First-principles data

Calculations on Ag2AuF8Tl (P-1, #2) with r²SCAN yield a volume of 15 Å³ per atom. With r2SCAN+rVV10, we obtain for B5Ba10CuN12 (Pnnm, #58) a volume of 19 Å³ per atom. Calculations on BeCr2Se4 (Fd-3m) with r²SCAN yield a volume of 19 Å³ per atom. With rVV10, we obtain for AsCdISr (R-3m, #166) a volume of 33 Å³ per atom. Calculations on Mn3Na3Se8V (R-3m, #166) with r²SCAN yield a volume of 22 Å³ per atom. Calculations on HfPt2Zr3 (P4mm, #99) with r²SCAN yield a volume of 20 Å³ per atom. With PBEsol, we obtain for AuCu3-type Pt3Y a volume of 17 Å³ per atom. In experiments on Pt3Y (Pm-3m), the volume is 16.93 Å³/atom (diffraction). With r²SCAN, we obtain for CCr2N (Pmma, #51) a volume of 8 Å³ per atom. With r2SCAN+rVV10, we obtain for As3Ba8I4Rh (R-3m, #166) a volume of 40 Å³ per atom. With PBEsol, we obtain for Al2PSb (I-42d, #122) (under an applied pressure of 1 GPa) a volume of 25 Å³ per atom. Calculations on B1 CsF with WC yield a volume of 27 Å³ per atom. Experiment gives it a volume of 27.11 Å³/atom (diffraction). With r²SCAN, we obtain for K2Dy4Cu4S9 (C2/m) a volume of 21 Å³ per atom. Measurements on K2Dy4Cu4S9 (C2/m) find a volume of 21.20 Å³/atom (diffraction). Calculations on TaOsAgO6 (P312) (-2% biaxial strain in the (0001) plane) with r²SCAN yield a volume of 12 Å³ per atom. Calculations on hexagonal Mn5Si3 with HSE06 yield a volume of 14 Å³ per atom. In the lab, it shows a volume of 12.44 Å³/atom (diffraction). Calculations on AgIn2SnSr (I4mm, #107) with PET-OMat-S (machine-learned potential) yield a volume of 28 Å³ per atom. Calculations on AlCa3Zn (Cmcm, #63) with r²SCAN yield a volume of 29 Å³ per atom. Calculations on Bi2NiTi8 (C2/m, #12) with r²SCAN yield a volume of 18 Å³ per atom. Calculations on Y2Sc3Rh2 (C2/m) with r²SCAN yield a volume of 23 Å³ per atom. Calculations on Sr4P3N (Cm) with PBEsol yield a volume of 30 Å³ per atom. With r²SCAN, we obtain for AlTiV2 (F-43m, #216) a volume of 15 Å³ per atom. Calculations on Ag3CuHf2P4 (Cm, #8) with PBEsol yield a volume of 17 Å³ per atom. With PBEsol, we obtain for GaMoW (I4mm, #107) a volume of 15 Å³ per atom. With r2SCAN+rVV10, we obtain for Mo3S4Se4W (P3m1, #156) a volume of 19 Å³ per atom. With r²SCAN, we obtain for C4Fe4GdSr (P4/mmm, #123) a volume of 12 Å³ per atom.